DFT results

wurtzite GaAs (P63mc), -2.25% uniaxial strain along [11-20] | DFT (LDA) | calculated band gap: 0.4 eV; vs lab value: unstrained GaAs (phase not stated): band gap = 1.4 eV (direct, absorption edge)
Li4Mg3ZnAs4 (P-43m) | DFT-PBEsol (remark: doubtful) | average high-frequency dielectric constant: 8.963 | direction-averaged n(0): 2.994
Tc5ZnGa3Si6 (P1) | DFT-r2SCAN | ρ_calc: 7.78 g/cm^3 | cohesion energy: 5.10 eV atom⁻¹
CdI2-type HfSe2, substitutional chlorine impurity at the selenium site (Cl_Se), on 1 of 18 sublattice sites | r²SCAN+D3(BJ) | lattice parameter a: 3.733 angstrom | cell length c: 6.224 angstrom | ⟨d⟩ from the doped site to its 3 NNs: 2.693 angstrom | ΔV/V (per-atom volumes): -0.750 %
fluorite CdF2 (Fm-3m), external pressure of 12 GPa | DFT-PBEsol | m_e*: 0.38 m₀; vs lab value: CdF2 (Fm-3m) at ambient pressure: electron mass = 0.4 m_e
PbCdSSe (R3m) | LDA (VWN) | calculated lowest direct band-gap energy E_dir: 1.159 eV
TiPS3 (R-3), sheet, 3 layers | DFT-r2SCAN | density of states at the Fermi energy: 0.252 states/eV per atom | spin polarization ratio near the Fermi energy: -82.53 %
anatase TiO2 (I41/amd), +2% biaxial strain in the (001) plane | Buckingham (force field) | average volume per atom: 12 A^3/atom; vs lab value: unstrained TiO2 (I41/amd): volume = 11.37 Å³/atom (298 K, diffraction)
LiLuC (Pnma) | r²SCAN+D4 | ρ_calc: 7.45 g/cm^3 | energy relative to the most stable decomposition products: 80 meV atom⁻¹
KCuZrS3 (Cmcm) | DFT-r2SCAN | magnetic moment per atom: 0.0 μB/atom
FeAl3O6 (R-3) | r²SCAN+U | shear elastic modulus: 138 GPa | Young's modulus E: 349 GPa
WCo3B2 (P6/mmm) | DFT-PBE | ρ_calc: 10.98 g/cm^3 | energy relative to the most stable decomposition products: 181 meV atom⁻¹ | cohesion energy: 6.17 eV atom⁻¹ | electronic density of states at the Fermi level N(E_F): 0.65 per eV per atom